DFT results

r2SCAN+rVV10 predicts that SrLa2AlO (P4/mmm) has a stiffness matrix element C11 of 129 GPa, a stiffness matrix element C12 of 40.1 GPa, a stiffness matrix element C13 of 31.6 GPa, a stiffness matrix element C33 of 109 GPa, a stiffness matrix element C44 of 40.2 GPa and a stiffness matrix element C66 of 38.7 GPa.
revPBE gives europium monoxide (EuO) (Fm-3m) a C33 of 174 GPa, a C44 of 54.4 GPa and a C66 of 54.4 GPa. In the lab, it shows a C44 of 54 GPa (ultrasonic velocity).
r2SCAN predicts that Y6RuO12 (R-3) (at 600 K) has a κL of 1.9 W/mK, a monoisotopic lattice thermal conductivity of 1.9 W/mK, a lattice thermal conductivity at a crystallite size of 100 nm of 1.7 W/mK, a lattice thermal diffusivity αL of 0.67 mm²/s, a constant-volume heat capacity of 2.90 MJ/(m³ K) and a heat-capacity-weighted anharmonic linewidth (% of frequency) of 6.3.
r2SCAN gives TeO3 (R-3c) (at 300 K) a force from third-order IFCs as % of that from second-order IFCs at classical thermal displacements of 13, a four-phonon share of heat-carrying phonon scattering in per cent of 2 and a 100 × κC/(κP + κC) of 1.
HISS predicts that CoCu3 (P4/nmm) has a net magnetization of 0.43 μB/atom.
r2SCAN predicts that Sr2PtZn3Al4 (P-4m2) has an average Bader volume of Sr of 18.9 Å^3, an average Bader volume of Pt of 32.4 Å^3, an average Bader volume of Zn of 24.4 Å^3 and an average Bader volume of Al of 15.2 Å^3.
LDA gives the (110) surface plane of B20 cobalt monosilicide (P213) (no spin) a surface energy σ of 2.47 J m⁻².
r2SCAN with HSE06 band edges predicts that interstitial arsenic (As_i) in hafnium pyroarsenate (HfAs2O7) (P21/c) (remark: further charges may be stable) has a zero-phonon transition energy for hole capture by the q = +1 defect of 3.35 eV.
r2SCAN+rVV10 gives α-Ta(110) on tetragonal CsN3(112) a shortest interatomic distance across the interface of 2.00 Å and an interface dipole potential step ΔV of 3.36 eV.
r2SCAN+rVV10 gives K2Pa2UTe6 (C2/m) a heat of formation of -1.14 eV/atom.
r2SCAN with HSE06 band edges predicts that substitutional tin on the indium site (SnIn) in indium gallium zinc oxide (ZnInGaO4) (R3m) (remark: further charges may be stable) has a trap depth Ec − Et (1+/0) of 0.03 eV.
HSE06 gives C4H5AgN4S2 (P-1) a computed electronic band gap of 4.13 eV.
r2SCAN gives LiCuGa2Se4 (I-42m) a heat of formation of -0.80 eV/atom.
r2SCAN gives Hf2Sn (Pnma) a shear modulus of 57 GPa and a Young's modulus of elasticity of 148 GPa.
r2SCAN gives V3WMo (C2/m) a stiffness matrix element C46 of -32.5 GPa.
r2SCAN predicts that ordered Cs0.875Na0.125Si (Pa-3) has a Cs 5p orbital occupancy per atom of 5.9, a mean energy of the filled cesium 5p states measured from the valence band edge of -9.33 eV, a Si 3p orbital occupancy per atom of 3.1 and a mean energy of the filled silicon 3p states measured from the valence band edge of -1.36 eV.
HSE06+SOC predicts that holes in Cu3PO4 (P-43m) has a S at carrier concentration 1e+18 cm⁻³ and T = 600 K of 761 μV/K, a S at carrier concentration 1e+19 cm⁻³ and T = 600 K of 563 μV/K, a S at carrier concentration 1e+20 cm⁻³ and T = 600 K of 366 μV/K and a S at carrier concentration 1e+21 cm⁻³ and T = 600 K of 177 μV/K.
HSE06 predicts that LiAg2SbS4 (I-4) (+0.5% uniaxial strain along [110]) has a softest optical mode frequency at q = 0 (negative if unstable) of 34.73 cm^-1.
PBEsol+SOC predicts that CaPtSi (P213) has an electrical resistivity at 300 K of 33.0 uOhm cm.
r2SCAN predicts that Cu5Al3 (Cmmm) has an imaginary dielectric function ε2 (interband only) at 3 eV of 17 and an imaginary dielectric function ε2 (interband only) at 5 eV of 6.0.
r2SCAN+U gives Li2PuTiF8 (I-4) a net magnetization of 0.50 μB/atom.
r2SCAN gives Sr2Pt4ZnGa3 (P-4m2) a ħω_p of 4.50 eV, a root-mean-square Fermi velocity of 5.70 ×10⁵ m/s, a product of electrical resistivity ρ and carrier mean free path λ of 14.6 ×10⁻¹⁶ Ω m², a minimum plasma frequency of 3.60 eV, a plasma frequency along the direction where it is highest of 4.88 eV and a ρλ product along the best axis of 11.9 ×10⁻¹⁶ Ω m².
r2SCAN predicts that the (212) surface plane of Mg2CrN3 (P-1) has a surface energy σ of 0.83 J m⁻².
HSE06 gives the (100) surface plane of C20H44Li2N4 (P-1) (terminated by H (out of 3 H), with 2 H (out of 3 H) and CH beneath, from the bulk band edges) a surface EA of -0.24 eV.